| crystal | symmetry | case | theory | V/N [Å3/atom] | experimental value |
|---|---|---|---|---|---|
| Y2Co3NiAs4 | P-4m2, no. 115 | - | r2SCAN | 15.6 | - |
| ZrAgSi | P-6m2, no. 187 | - | r2SCAN | 17.5 | - |
| PtCuAg | I4mm | - | r2SCAN | 14.6 | - |
| Na2ZnBr4 | Pnma, no. 62 | - | HSE06 | 30.8 | volume 29.81 Å³/atom (diffraction) |
| Cs2MgBe2Se4 | C2/m | - | r2SCAN+rVV10 | 25.1 | - |
| FeMoO4 (iron(II) molybdate) | P-1, no. 2 | - | r2SCAN | 13.3 | - |
| CaMgPtGa | Amm2, no. 38 | - | r2SCAN | 20.7 | - |
| BaCaPb4 | Pnma | +4.5% biaxial strain in the (010) plane | PBEsol | 34.2 | - |